Within r2SCAN meta-GGA, fluorite-type titanium dihydride ((001) in-plane biaxial strain of -1%) is found to have a density ρ of 3.849 g/cm^3, a mean NN distance of 1.912 Å, a shortest H–neighbor distance in the first coordination shell of 1.912 Å, a distance from hydrogen to the furthest atom in its first coordination sphere of 1.912 Å and an out-of-plane strain ε$_{⊥}$ for the (001) orientation of 2.770 %. In experiments on unstrained TiH2 (fcc, Fm-3m), the density is 3.75 g/cm³. Within r2SCAN+rVV10, TlBS$_{3}$ (space group P2$_{1}$/c, no. 14) is found to have a G-modulus of 14 GPa and a Young modulus of 36 GPa. Within GGA-PBE, EuAuCl (space group Pnma, no. 62) is found to have a density ρ of 8.11 g/cm^3, an E$_{hull}$ (compound itself excluded from the hull) of 178 meV/atom and an energy of cohesion of 3.56 eV/atom. Within r2SCAN meta-GGA, LAH (space group C222$_{1}$, no. 20) is found to have an atomic volume of 13.7 A^3/atom. Experimentally, LiAlH4 (P21/c) has a volume of 11.47 Å³/atom (diffraction). Within r2SCAN meta-GGA, CaAlSi (space group P6$_{3}$/mmc, no. 194) is found to have a r2SCAN logarithmically averaged phonon energy ħω_log of 14.0 meV, a defect-free London length λ$_{L}$ with the r2SCAN functional of 59 nm, a r2SCAN superconducting coherence length in the clean limit of 165 nm, a superconducting gap variation over the Fermi surface (r2SCAN) of 74 % and a λ$_{ep}$⟨(ħω)²⟩ with the r²SCAN functional of 233 meV². Within r2SCAN meta-GGA, NiIrBeB (space group P3m1, no. 156) is found to have a theoretical band-gap energy of 0.00 eV. Within r2SCAN meta-GGA, an ultrathin sheet of indium(II) selenide (-1.6% in-plane uniaxial strain perpendicular to the shortest lattice vector) is found to have a theoretical E$_{g}$ (direct) of 1.918 eV. Within r2SCAN meta-GGA, ordered BaZr$_{0.5}$Ti$_{0.5}$N$_{2}$ (space group P4/nmm, no. 129) is found to have a magnetic moment per atom of 0.00 Bohr magnetons per atom.